Computed values

beta-ZrNBr, oxygen-for-bromine substitution, at the chemical potential limit most favorable to the defect by r²SCAN+rVV10 with HSE06 band edges -> formation energy with Fermi level at valence band top (charge +1) 2.39 eV, formation energy with Fermi level at valence band top (charge 0) 2.44 eV, formation energy with Fermi level at valence band top (charge -1) 2.56 eV
AlSiS₃ (P3̄1m) by rev-vdW-DF2 -> lowest optical phonon at the zone centre (negative if imaginary) 141.2 cm⁻¹
Nb₂Ti₃Mo₄ (P3̄m1) by HSE06 hybrid DFT -> volume 16 Å³ per atom
Ca3BiSb (Pmmn), electrons by r²SCAN + SOC (remark: The undoped crystal's own electrons and holes change the coefficient by 10 μV/K or more up to 10¹⁸ per cm³ at 600 K and up to 10¹⁹ at 900 K, and the second set's often at heavier doping and lower temperature too. Those values hang on the gap, and on giving electrons and holes the same relaxation time. r2SCAN usually makes a gap too narrow) -> Seebeck coefficient at 600 K (doping 1e+18 per cm³) -642 μV/K, Seebeck coefficient at 600 K (doping 1e+19 per cm³) -473 μV/K, Seebeck coefficient at 600 K (doping 1e+20 per cm³) -276 μV/K, Seebeck coefficient at 600 K (doping 1e+21 per cm³) -94 μV/K
Ti2Be17 (P63/mmc) by r2SCAN meta-GGA -> mean Bader basin volume (Ti) 10.6 Å³, mean Bader basin volume (Be) 4.3 Å³
Ag₅Li₃ (P4/mmm), at 9 GPa by WC -> volume 15 Å³ per atom
NaTh₂B₃N₆ (C2/c) by DFT (PBEsol) -> volume 12 Å³ per atom
FrAtCl₂ (R3̄m) by r²SCAN+rVV10 -> nearest neighbours (At–Cl) 2.63 Å, nearest neighbours (Fr–Cl) 3.65 Å
TaNb₂Zn (P4mm) by r2SCAN meta-GGA -> width of hyperbolic range 0.00 eV, mean interband ε2 from 800 to 2500 nm 43
LiPd2O4 (Imma) by r2SCAN meta-GGA -> calculated least direct gap 0.85 eV
SrIn2SnO6 (R-3) by r2SCAN meta-GGA -> energy above hull 68 meV/atom, cohesive energy 4.79 eV/atom, density 5.67 g/cm³, formation energy with spin-orbit coupling -2.095 eV/atom
CaZnF4 (I41/a) by r2SCAN meta-GGA -> electron density of states mass 0.58 m_e, effective density of conduction states at 300 K 1.1e+19 per cm³, distance to the next conduction band 3.30 eV, hole mass 12 m_e, hole density of states mass 22 m_e, effective density of valence states at 300 K 2.5e+21 per cm³
alpha-Bi₂O₂(SeO₃), magnesium-for-bismuth substitution, Wyckoff position 4c at (0.38, 0.25, 0.47) by r²SCAN+rVV10 with HSE06 band edges (remark: further charges may be stable) -> zero phonon line (electron capture at charge 0) 3.35 eV, relaxation energy (electron capture at charge 0) 1.26 eV, mean phonon energy (electron capture at charge 0) 40 meV, lower bound on the Huang Rhys factor (electron capture at charge 0) 31.2, classical barrier to nonradiative capture (electron capture at charge 0) 0.86 eV, emission peak if radiative (electron capture at charge 0) 2.08 eV
CHN5O3 (Cc) by r²SCAN+rVV10 -> field gradient Vzz (C) 1.06 ×10²¹ V/m², field gradient's asymmetry (C) 0.25, field gradient Vzz (H) 2.12 ×10²¹ V/m², field gradient's asymmetry (H) 0.33, quadrupole coupling size (H) 0.146 MHz, highest NQR line (H) 0.122 MHz
cubic AlP(110)/cubic Ge(110) junction by r²SCAN+rVV10 with dielectric-dependent hybrid r²SCAN band edges -> valence offset (film less substrate) -2.02 eV
Y₃Si₅/SiGe(110) Schottky contact by r2SCAN meta-GGA -> interface energy 0.52 J/m²
CuMn₄O₈ (C2/m) by r²SCAN+U -> elastic constant (C11) 116 GPa, elastic constant (C12) 37.0 GPa, elastic constant (C13) 0.0 GPa, elastic constant (C22) 340 GPa, elastic constant (C23) 49.0 GPa, elastic constant (C33) 173 GPa
Nb₂Cd₃Ir₃ (R3̄m), superlattice with a 1 + 1 repeat by r2SCAN meta-GGA -> energy of formation 0.0 eV per atom
NpN₂ (Fm3̄m) by r2SCAN meta-GGA -> volume 12 Å³ per atom [measured: volume 12.57 Å³/atom (298 K, diffraction)]
WMo3 (Immm) by r2SCAN meta-GGA -> bulk modulus 285 GPa
SrGaSbO (P6₃mc) by HSE06 hybrid DFT -> calculated least direct gap 2.03 eV, calculated band gap with spin-orbit coupling 1.45 eV, calculated least direct gap with spin-orbit coupling 1.80 eV
La₂RhCuAu (P2₁/m) by r2SCAN meta-GGA -> elastic constant (C44) 15.0 GPa, elastic constant (C55) 20.6 GPa, elastic constant (C66) 24.5 GPa, elastic constant (C15) 4.6 GPa, elastic constant (C25) -4.9 GPa, elastic constant (C35) -6.4 GPa
junction between In₀.₉₃₇₅Ga₀.₀₆₂₅As₀.₉₃₇₅Sb₀.₀₆₂₅ and In₀.₈₁₂₅Al₀.₁₈₇₅As₀.₈₁₂₅Sb₀.₁₈₇₅, strained to InAs (001) by HSE06 + SOC -> electron barrier from the first layer into the second 0.278 eV, hole barrier from the first layer into the second -0.00483 eV, calculated first layer's gap 0.202 eV, calculated second layer's gap 0.475 eV
Cs₂Gd₆N₂Te₇ (C2/m), 300 K by r²SCAN+rVV10 -> median speed (heat carriers along the best direction) 1.1 km/s, median lifetime (heat carriers along the best direction) 7.2 ps
TaSi₂P₄ (R3m) by r²SCAN+rVV10 (remark: the magnetic order is undecided) -> net moment 0.0 μB per atom
La₂NBr₂F (Ibam), bromine vacancy defect by r²SCAN with HSE06 band edges -> zero phonon line (hole capture at charge 0) 3.09 eV, relaxation energy (hole capture at charge 0) 0.61 eV, mean phonon energy (hole capture at charge 0) 38 meV, lower bound on the Huang Rhys factor (hole capture at charge 0) 16.2, classical barrier to nonradiative capture (hole capture at charge 0) 2.51 eV, emission peak if radiative (hole capture at charge 0) 2.48 eV
IrSb2 (P21/c), (001) surface, ending in Sb over Sb and Ir, from the bulk band edges by HSE06 hybrid DFT -> surface electron affinity 4.0 eV
Hg5SSeTe3 (R3m), +1% uniaxial strain along [0001] by r2SCAN meta-GGA -> volume 32 Å³ per atom
Ir2AuZn3 (Cmmm), (010) surface, ending in Ir over Zn by r2SCAN meta-GGA -> work function 5.0 eV
Sr₃Bi₂V₃O₁₄ (P1̄) by r2SCAN meta-GGA -> mean Bader charge (Sr) 1.68 e, mean Bader charge (Bi) 2.08 e, mean Bader charge (V) 2.24 e, mean Bader charge (O) -1.14 e
KZnNpO₅ (C2/c) by r²SCAN shifted to the HSE06 gap -> refractive index at 589 nm (at 7° from a) 2.13, refractive index at 589 nm (along b) 2.14, refractive index at 589 nm (nearly perpendicular to the ab plane) 2.16
MnHf₄(PO₄)₆ (R3̄) by HSE06 hybrid DFT -> calculated least direct gap 6.13 eV, calculated band gap with spin-orbit coupling 6.05 eV